Computed values

At the r²SCAN level, tetragonal BaRuRhP2 (I-4m2, tetragonal) shows an electrons per atom (filled shells, P 3p) of 3.8 and a band centre from the Fermi level (filled shells, P 3p) of -4.59 eV.
According to HSE06, a pair made of O incorporated on the N sublattice and F incorporated on the N sublattice (O_N–F_N) in GaN has a metastable transition level above valence band (+3/+2) of 2.21 eV, a metastable transition level below conduction band (+3/+2) of 0.99 eV, a metastable transition level above valence band (+2/+1) of 1.87 eV and a metastable transition level below conduction band (+2/+1) of 1.33 eV.
According to r2SCAN+U, monoclinic GdMnTeO6 (C2/c, monoclinic) has a volume of 12.8 Å³ per atom.
According to r²SCAN, tetragonal AgAlGeO4 (I-4, tetragonal) (under biaxial strain of -1.2% in the (001) plane) has a theoretical band gap of 1.12 eV.
According to HSE06, monoclinic CsTlO (C2/m, monoclinic) has a theoretical least direct gap of 2.63 eV, a theoretical band gap with spin-orbit coupling of 2.19 eV and a theoretical least direct gap with spin-orbit coupling of 2.62 eV.
At the r²SCAN level, amorphous Al69B31 oxynitride with 28% N (remark: a learned potential made the glass) shows a static dielectric constant of 8.399.
According to r2SCAN with HSE06 band edges, a H interstitial (H_i) in orthorhombic SrSF (Cmce, orthorhombic) has a zero phonon line (electron capture at charge 0) of 2.03 eV, a relaxation energy (electron capture at charge 0) of 0.55 eV, a mean phonon energy (electron capture at charge 0) of 33 meV, a lower bound on the Huang Rhys factor (electron capture at charge 0) of 16.5, a classical barrier to nonradiative capture (electron capture at charge 0) of 0.98 eV and an emission peak if radiative (electron capture at charge 0) of 1.48 eV.
At the r²SCAN level, monoclinic Ti4CoNiP2 (Pm, monoclinic) shows a mean interband ε2 from 800 to 2500 nm of 38.
At the r²SCAN level, VCu2 (P6/mmm) shows a quadrupole coupling size (Cu) of 8.74 MHz and a highest NQR line (Cu) of 4.37 MHz.
At the HSE06 level, a rhombohedral BaRhPt2Ga4(10-10) slab (R-3m, rhombohedral) (6.1 Å thick layer) shows a theoretical band gap of 0.00 eV.
At the r2SCAN with spin–orbit coupling level, tetragonal Mn3FePt12 (P4/mmm, tetragonal) shows a magnetic anisotropy constant of -0.28 MJ/m³, a magnetic anisotropy energy of -0.10 meV per magnetic atom and a spin magnetisation of 0.92 T.
At the r²SCAN level, PdF4 (P212121) shows a formation energy of -1.31 eV per atom.
At the PET-OMat-S (machine-learned potential) level, trigonal W2Mo2CrN5 (P3m1, trigonal) shows a formation energy of -0.37 eV per atom.
At the r2SCAN+rVV10 shifted to the HSE06 gap level, trigonal K6OTe2 (P-3m1, trigonal) shows a theoretical onset above band gap of 0.05 eV, an onset of direct absorption at 10 per μm of 3.50 eV, a direct absorption at 589 nm of 0.00 per μm and an efficiency of an ideal solar cell 0.5 μm thick by direct absorption of 8.2 %.
According to HSE06, NaBiZr2O6 (R3) (remark: doubtful: two programs disagree under PBEsol) has a formation energy of -2.67 eV per atom.
According to r²SCAN, HoAlGe (Cmcm) has a field gradient Vzz (Al) of -2.16 ×10²¹ V/m², a field gradient's asymmetry (Al) of 0.28, a quadrupole coupling size (Al) of 7.67 MHz, a highest NQR line (Al) of 2.27 MHz, a field gradient Vzz (Ge) of 6.24 ×10²¹ V/m² and a field gradient's asymmetry (Ge) of 0.41.
According to r²SCAN, Ti5VC3 (C2/m) has a bulk modulus of 203 GPa.
At the r2SCAN+U level, rhombohedral Li2Mn(O2)3 (R-3, rhombohedral) shows a theoretical band gap of 2.05 eV.
According to r2SCAN+rVV10 with HSE06 band edges, the cubic BeS(100)/orthorhombic AlGaN2(010) [wurtzite (10-10)] heterojunction has a valence offset (film less substrate) of 0.449 eV and a conduction offset (film less substrate) of 0.139 eV.
According to LDA, hexagonal NaBC (P6_3/mmc, hexagonal) (under biaxial strain of +3% in the (0001) plane) has an energy relative to the unstrained cell of 28.68 meV/atom and a mean in-plane stress, positive in tension of 15.77 GPa.
According to r2SCAN+rVV10, rhombohedral Sr2RhP (R3m, rhombohedral) has an interband ε2 (3 eV) of 5.0 and an interband ε2 (5 eV) of 3.7.
At the r2SCAN with HSE06 band edges level, Mn incorporated on the Sn sublattice (Mn_Sn) in monoclinic AgSnO(AsO4) (C2/c, monoclinic) (remark: further charges may be stable) shows a transition level above valence band (0/-1) of 1.38 eV and a transition level below conduction band (0/-1) of 0.91 eV.
According to r²SCAN, La2Ni6AlSi (C2/m) has a formation energy of -0.43 eV per atom.
At the r2SCAN+U level, monoclinic K3MgPu2O9 (Cm, monoclinic) shows an other spins edge below the valence band top of 0.61 eV and an other spins edge above the conduction band bottom of 0.17 eV.
According to r²SCAN, orthorhombic La3PtCu3 (Imm2, orthorhombic) has a wavelength (dip in reflectance) of 490 nm and a reflectance (dip in reflectance) of 43 %.
At the r²SCAN level, ScTa4Fe5 (P4/mmm) shows a net magnetic moment of 0.00 μB per atom.
At the r2SCAN+rVV10 level, triclinic Ag2SbTe2 (P-1, triclinic) shows an elastic constant (C24) of -8.8 GPa, an elastic constant (C25) of -1.6 GPa, an elastic constant (C26) of 0.5 GPa, an elastic constant (C34) of 2.4 GPa, an elastic constant (C35) of -0.1 GPa and an elastic constant (C36) of 2.4 GPa.
According to HSE06 with spin–orbit coupling, electrons in Na2TeO3 (P21/c) has a Seebeck coefficient at 300 K (doping 1e+18 per cm³) of -580 μV/K, a Seebeck coefficient at 300 K (doping 1e+19 per cm³) of -383 μV/K, a Seebeck coefficient at 300 K (doping 1e+20 per cm³) of -193 μV/K and a Seebeck coefficient at 300 K (doping 1e+21 per cm³) of -56 μV/K.
According to revTPSS, C15 ScIr2 (Fd-3m) has a formation energy of -0.69 eV per atom. When it is measured, the formation enthalpy is -198.9 kJ/mol (powder, direct synthesis calorimetry).
At the r2SCAN shifted to the HSE06 gap level, CsKTeO3 (P-3m1) shows a refractive index at long wavelengths of 1.74, an electronic permittivity of 3.03, a refractive index at 589 nm of 1.78, a birefringence at long wavelengths of 0.083, a birefringence at 589 nm of 0.095 and a Abbe number of 30.
According to r²SCAN, hcp Tb (P63/mmc) has a shear modulus of 26.6 GPa, a Young's modulus of 65.5 GPa, a Poisson ratio of 0.23, a density of 8.08 g/cm³, a hydrostatic bulk modulus of 40.7 GPa and a universal anisotropy index of 0.02. In the lab, Tb (P63/mmc) shows a shear modulus of 22.8 GPa (low reliability), a Young's modulus of 57.2 GPa (polycrystal, 298 K), a Poisson's ratio of 0.255 (alpha, hcp), a density of 8.25 g/cm³ (hexagonal, 298 K) and a bulk modulus of 39.9 GPa (298 K, isothermal).
According to r²SCAN, monoclinic Sc6GeSe2S3 (C2/m, monoclinic) has an interband ε2 (3 eV) of 7.4 and an interband ε2 (5 eV) of 6.6.